Calculated properties

A neutral V<sub>Mg</sub> center (site 1 of 4) in CuMg<sub>7</sub>O<sub>8</sub> (P4/mmm) (32-atom cell, from the pure elements) was studied in HSE06 hybrid DFT (remark: doubtful: it includes the strain energy of another functional's geometry), where its formation energy equals 5.42 eV.
Ti2TeSe6 (C2/m) was studied in HSE06 + SOC, where its undoped Seebeck coefficient (third, 300 K) equals 321 μV/K, its undoped Seebeck coefficient (third, 600 K) equals 164 μV/K and its undoped Seebeck coefficient (third, 900 K) equals 142 μV/K.
A Cr<sub>Cu</sub> center in delafossite CuGaO<sub>2</sub> (14.3% Cr) was studied in DFT-LDA, where its net spin moment of the cell equals 4.969 μB and its largest spin moment on one atom equals 3.536 μB.
Within r2SCAN0, HfO<sub>2</sub> (Pca2<sub>1</sub>) is found to have a computed band gap of 7.14 eV. In experiments on HfO2 (phase not stated), the band gap is 5.8 eV (approximate value).
BiCl<sub>6</sub>In (R-3) was studied in DFT (PBEsol), where its computed band gap equals 2.63 eV.
Within r2SCAN+U, Mn6O5F7 (P1) is found to have a volume of 11.3 Å³ per atom.
CuGeIrS<sub>4</sub> (Imma) was studied in r2SCAN shifted to the HSE06 gap, where its computed onset above band gap equals 0.22 eV, its onset of direct absorption at 10 per μm equals 2.29 eV, its direct absorption at 589 nm equals 8.0 per μm and its efficiency of an ideal solar cell 0.5 μm thick by direct absorption equals 25.8 %.
C<sub>5</sub>H<sub>6</sub>O<sub>2</sub> (P2<sub>1</sub>/c) (at 1.5 GPa) was studied in BEEF-vdW, where its volume equals 8.8 Å³ per atom. Experiment gives C5H6O2 (P21/c) at ambient pressure a volume of 9.14 Å³/atom (163 K, diffraction).